Simulation summary

Q: What does r²SCAN give for Pd2PtZn (P4/mmm)?
A: The shortest Pd–Pd distance is 2.74 Å and the shortest Pt–Zn distance is 2.74 Å.

Task: estimate the r²SCAN result for Cu3Mo2O9 (Pnma).
Answer: B/G 1.90, P-wave velocity V_P 4.62 km/s, shear wave velocity 2.57 km/s, Debye sound velocity v_D 2.86 km/s, Θ_D 354 K and amorphous limit of the lattice thermal conductivity 0.94 W/m·K

Q: What does r²SCAN give for barite-type CaSO4 (Pnma)?
A: The mean atomic volume is 11.8 A^3/atom.
Measurements on CaSO4 (Cmcm) find a volume of 12.63 Å³/atom (diffraction).

Task: estimate the r²SCAN+rVV10 result for NbSe2I2 (C2/m).
Answer: conduction-band effective mass 1.40 mₑ

Task: estimate the HSE06 result for Cs4Ni3O6 (P-1).
Answer: computed band gap 2.03 eV

Task: estimate the r²SCAN+U+rVV10 result for K3Co2Cl8 (P-1).
Answer: formation energy from the elements -1.49 eV per atom

Task: estimate the r²SCAN result for HfNiAuAl (P-3m1).
Answer: Hf 5d partial density of states at the Fermi level per eV per Hf atom 0.74, Ni 3d partial density of states at the Fermi level per eV per Ni atom 0.37, Au 5d partial density of states at the Fermi level per eV per Au atom 0.15 and Al 3p partial density of states at the Fermi level per eV per Al atom 0.31

Q: What does r²SCAN give for YNiAl4Ge2 (R-3m)?
A: The dω_max/dP is 4.5 cm-1/GPa, the Gruneisen parameter of the highest phonon mode is 1.24, the min. Grüneisen γ (modes ≥ 50 cm-1) is 1.07 and the bulk modulus of elasticity is 95 GPa.

Q: What does r²SCAN give for MgIn3Ga4 (C2/m)?
A: The average volume of magnesium atoms by Bader partitioning is 7.7 Å3, the average volume of indium atoms by Bader partitioning is 26.8 Å3 and the average volume of gallium atoms by Bader partitioning is 22.0 Å3.

Q: What does HSE06 give for a P–Si defect pair (P_{Si}–Si_{N}) in β-trisilicon tetranitride (remark: P_Si–Si_N(+2) can rearrange into a lower defect; the host may rearrange around P_Si–Si_N(+2); P_Si–Si_N can rearrange into a lower defect; shallow levels aren't counted)?
A: The highest charge state in which the defect is stable is 2 e.

Q: What does r²SCAN give for Sr2SiS4 (P21/m)?
A: The softest optical mode frequency at q = 0 (negative if unstable) is -31.13 1/cm.

Task: estimate the HSE06 + SOC result for TlPt2S3 (P-3m1).
Answer: intrinsic electrical conductivity in the a direction divided by the relaxation time at 900 K 0.0018 ×10¹⁸ per Ω m s and undoped electrical conductivity over relaxation time along the c axis at 900 K 0.0032 ×10¹⁸ per Ω m s

Task: estimate the r²SCAN result for Ba2PdZn5 (Cmcm).
Answer: average volume of barium atoms by Bader partitioning 26.4 Å3, average volume of palladium atoms by Bader partitioning 29.5 Å3 and average volume of zinc atoms by Bader partitioning 20.5 Å3

Task: estimate the r²SCAN+rVV10 with HSE06 band edges result for cubic Ca3SnO(100) grown on cubic BaSe(100).
Answer: hole barrier from Ca3SnO into BaSe 3.44 eV and electron barrier from BaSe into Ca3SnO 1.02 eV

Task: estimate the r²SCAN shifted to the HSE06 gap result for barium carbonate (C2/m).
Answer: refractive index at 589 nm nearly normal to the bc plane 1.55, refractive index n_b at 589 nm 1.69 and refractive index n for 589 nm light polarised at 9° to the c axis 1.71
When BaCO3 (Pnma) is measured, the refractive index is 1.6 (pigment).

Task: estimate the r²SCAN+rVV10 result for LaPS4 (P2_1/m).
Answer: hole effective mass along the b axis 1.9 mₑ, m* of holes at 19° from the c-axis 2.1 mₑ and hole effective mass at 19 degrees from the direction perpendicular to the bc plane 17 mₑ

Q: What does r²SCAN give for Sm3MnGaS7 (P6_3)?
A: The mean vibrational wavenumber of the Sm sublattice is 102 1/cm, the mean vibrational wavenumber of the Mn sublattice is 146 1/cm, the mean vibrational wavenumber of the Ga sublattice is 188 1/cm and the mean vibrational wavenumber of the S sublattice is 239 1/cm.

Task: estimate the r²SCAN+rVV10 result for ordered Na1.5Li0.5Te (P-4m2).
Answer: mean atomic volume 29.6 A^3/atom

Q: What does r²SCAN give for CaPd3O4 (Pm-3n)?
A: The mean atomic volume is 11.9 A^3/atom.
As measured, CaPd3O4 (Pm-3n) has a volume of 11.86 Å³/atom (diffraction).

Q: What does r²SCAN give for YScIrZn (F-43m)?
A: The absorption cross section per unit volume of a small sphere in water from 400 to 700 nm is 19 μm²/μm³ and the absorption cross section per unit volume of a small sphere in water from 700 to 1350 nm is 9.2 μm²/μm³.

Q: What does r²SCAN give for Sc5PtZn4 (P4/mmm)?
A: The density of states at the Fermi level with spin-orbit coupling is 0.67 per eV per atom and the cohesive energy with SOC is 3.70 eV per atom.

Task: estimate the HISS result for Ta2Ni2Sn (Cmmm).
Answer: mean atomic volume 15.2 A^3/atom

Q: What does r²SCAN give for Rb3AcTa2O8 (P-3m1)?
A: The energy above the convex hull is 36 meV atom⁻¹, the E_coh per atom is 6.03 eV per atom, the mass density is 5.59 g cm⁻³ and the formation energy E_f calculated with spin–orbit coupling (SOC) is -2.856 eV per atom.

Q: What does HSE06+BSE give for Na4TeO5 (I4)?
A: The E_B of the lowest-lying direct exciton is 2.011 eV and the E_opt (first bright exciton) is 2.856 eV.